According to LDA, CdScCsCl₆ in P312 (remark: doubtful) has a hole mass (harmonic mean over directions) of 7.426 m_e. According to r2SCAN, MoSmO₄Cl in C2/m has a mean on site force constant (Sm) of 185 N/m, a mean on site force constant (Mo) of 974 N/m, a mean on site force constant (O) of 258 N/m and a mean on site force constant (Cl) of 65 N/m. At the r²SCAN with HSE06 band edges level, a C dopant on an O site in sanbornite (BaSi₂O₅) (4c position, (x, y, z) = (0.34, 0.25, 0.04)) (remark: further charges may be stable) shows a zero phonon line (hole capture at charge -1) of 3.63 eV, a relaxation energy (hole capture at charge -1) of 1.27 eV, a mean phonon energy (hole capture at charge -1) of 71 meV, a lower bound on the Huang Rhys factor (hole capture at charge -1) of 17.9, a classical barrier to nonradiative capture (hole capture at charge -1) of 1.09 eV and an emission peak if radiative (hole capture at charge -1) of 2.36 eV. According to r²SCAN+rVV10, NpAuCsTe₃ in Cmcm has a volume of 35.0 Å³/atom. At the r2SCAN level, RhNi₂Ta₂ in P4/mbm shows a calculated band gap of 0.00 eV. According to r2SCAN, a Ga vacancy neighboring a P dopant on a N site in hexagonal GaN (remark: P_N–v_Ga can rearrange into a lower defect) has a lowest energy found relative to the nearest pair (charge -3, 3.23 Å apart) of 1.00 eV, a lowest energy found relative to the nearest pair (charge -3, 3.73 Å apart) of 1.19 eV, a lowest energy found relative to the nearest pair (charge -3, 3.74 Å apart) of 1.16 eV and a lowest energy found relative to the nearest pair (charge -3, 4.54 Å apart) of 1.16 eV. At the r²SCAN with HSE06 band edges level, interstitial Au in sinoite (Si₂ON₂) shows a transition level above valence band (+1/0) of 3.58 eV, a transition level below conduction band (+1/0) of 3.03 eV, a transition level above valence band (0/-1) of 3.98 eV and a transition level below conduction band (0/-1) of 2.63 eV. At the r²SCAN+rVV10 with HSE06 band edges level, ZrS₃/MoS₂ bilayer (remark: this method failed a lab check: barrier for holes) shows a hole barrier from the lower sheet into the upper of 0.375 eV. According to r2SCAN, LaBi2O4I in P4/mmm has a hydrostatic bulk modulus of 60.4 GPa. According to WC, ZnAu₂Pt in I4̄m2 has a calculated band gap of 0.00 eV. According to r2SCAN, CoMoNb₂ in P4/mmm has an absorption of a small sphere in water (400 to 700 nm) of 9.0 μm²/μm³ and an absorption of a small sphere in water (700 to 1350 nm) of 3.3 μm²/μm³. According to r2SCAN, In₃Au₂PtSc₃ in P6̄2m has a volume of 20.1 Å³/atom. At the r²SCAN+rVV10 level, C16H8BrClF3NO in P-1 shows a field gradient Vzz (Cl) of 34.1 ×10²¹ V/m², a field gradient's asymmetry (Cl) of 0.10, a quadrupole coupling size (Cl) of 67.4 MHz and a highest NQR line (Cl) of 33.8 MHz. At the r²SCAN+rVV10 shifted to the HSE06 gap level, Nb₃BrCl₇ in Cm shows a calculated onset above band gap of 0.29 eV, an onset of direct absorption at 10 per μm of 1.38 eV, a direct absorption at 589 nm of 5.0 per μm and an efficiency of an ideal solar cell 0.5 μm thick by direct absorption of 21.3 %. At the PBEsol level, Zr2Ti2CN3 in R3m shows a formation energy of -1.67 eV/atom. According to r2SCAN, the a-Al₂O₃–largely disordered VZr interface, with 2 interfacial O atoms per nm² (remark: a learned potential made the glass) has a work function of the parted electrode of 3.617 eV and a unrelaxed work of separation of 3.610 J/m². According to HSE06, Na as an interstitial at the interface of Si0.5Ge0.5 on Si(111) (1.95×10¹⁴ per cm²) (remark: the alloy is an ordered stand-in) has a segregation energy (from the interior of Si) of -0.23 eV, a segregation energy (from the interior of Si0.5Ge0.5) of -0.02 eV and a partition energy (inside Si0.5Ge0.5 less inside Si) of -0.22 eV. According to r2SCAN, AlGaMgTe₃Se in P1 has a rms displacement along one axis (Se, 0 K) of 4.6 pm, a rms displacement along one axis (Se, 300 K) of 11.6 pm, a rms displacement along one axis (Te, 0 K) of 4.2 pm and a rms displacement along one axis (Te, 300 K) of 11.5 pm. According to GAM, Zn₂HgTe₃ in Imm2 has a bulk modulus of 31 GPa. According to r2SCAN, Y3AuAl3Si2 in P-62m has a volume of 19.8 Å³/atom. At the r2SCAN level, Pt₃Pd₂Ti in Cmmm shows an electrons per atom (filled shells, Ti 3d) of 2.7, a band centre from the Fermi level (filled shells, Ti 3d) of -2.99 eV, an electrons per atom (filled shells, Pd 4d) of 9.2, a band centre from the Fermi level (filled shells, Pd 4d) of -3.13 eV, an electrons per atom (filled shells, Pt 5d) of 9.0 and a band centre from the Fermi level (filled shells, Pt 5d) of -3.52 eV. According to r2SCAN, the (100) surface of orthorhombic LaInO3 in Pnma (ending in 2 O over LaO) has an outer atoms move out from slab middle (O) of -0.31 Å. At the r2SCAN level, alpha-cristobalite SiO₂ shows an electronic permittivity of 2.20, an ionic permittivity of 1.72, a refractive index of 1.48, a birefringence of 0.004, a reflectance below the gap of 0.038 and an electronic polarisability of 2.93 Å³ per formula unit. In the lab, SiO2 (P41212) shows an electronic permittivity of 2.202 (along c), a refractive index of 1.487 (low-cristobalite, at 589 nm, 298 K, synthetic, mean index, white light, immersion) and a size of the birefringence of 0.003 (α-cristobalite, single crystal, average value for the natural mineral). At the HSE06 level, Be₂TeSe in P4̄m2 shows a formation energy of -0.68 eV/atom.